Ta5N6 [P63/mcm], N 1s core-level photoemission by hybrid DFT (HSE06) => binding energy below the Fermi energy 397.48 eV
Zr3Ir4Ge2Si2 [Immm] by DFT (r2SCAN) => PDOS(E_F) of zirconium 4d orbitals per eV per atom of Zr 0.70, PDOS(E_F) of iridium 5d orbitals per eV per atom of Ir 0.61, PDOS(E_F) of germanium 4s orbitals per eV per atom of Ge 0.015, PDOS(E_F) of germanium 4p orbitals per eV per atom of Ge 0.25, PDOS(E_F) of silicon 3p orbitals per eV per atom of Si 0.24
cesium fluoride (100) (Fm-3m)/titanium dioxide (100) (P42/mnm) heterojunction by r²SCAN+rVV10 with HSE06 band edges => E_v(CsF) - E_v(TiO2) 1.04 eV, E_c(CsF) - E_c(TiO2) 5.01 eV
melt-quenched amorphous Hf–Nb–O (24.7 at.% Hf, 7.4 at.% Nb and 67.9 at.% O) by r²SCAN+rVV10 (remark: a learned potential made the glass) => ion-clamped dielectric constant 4.53, static dielectric constant (electronic + ionic) 20.7
skutterudite IrP3, holes in the valence band by r²SCAN with spin–orbit coupling (remark: The undoped crystal's own electrons and holes change the coefficient by 10 μV/K or more up to 10¹⁸ per cm³ at 600 K and up to 10¹⁹ at 900 K, and the second set's often at heavier doping and lower temperature too. Those values hang on the gap, and on giving electrons and holes the same relaxation time. r2SCAN usually makes a gap too narrow. HSE06 gives these bands a gap of 0.78 eV) => maximum PF/τ at 300 K 1.6 ×10¹⁰ W/(m K² s), maximum PF/τ at 600 K 4.3 ×10¹⁰ W/(m K² s), maximum PF/τ at 900 K 7.5 ×10¹⁰ W/(m K² s)
amorphous Si58Zn27La15 oxide by r²SCAN+rVV10 (remark: a learned potential made the glass) => harmonic specific heat at 100 K 0.231 kJ/(kg K), harmonic specific heat at 150 K 0.337 kJ/(kg K), harmonic specific heat at 200 K 0.421 kJ/(kg K), harmonic specific heat at 250 K 0.489 kJ/(kg K), harmonic specific heat at 300 K 0.544 kJ/(kg K), harmonic specific heat at 400 K 0.625 kJ/(kg K)
Ba6Sr2Ca3 [C2/m] by DFT (r2SCAN) => Ba 5p orbital occupancy per atom 6.0, E_F-referenced center of mass of the occupied Ba 5p partial DOS -14.72 eV
LaOBr [P4/nmm] by rev-vdW-DF2 => volume 21 A^3/atom; vs experiment: volume 21.07 Å³/atom (diffraction)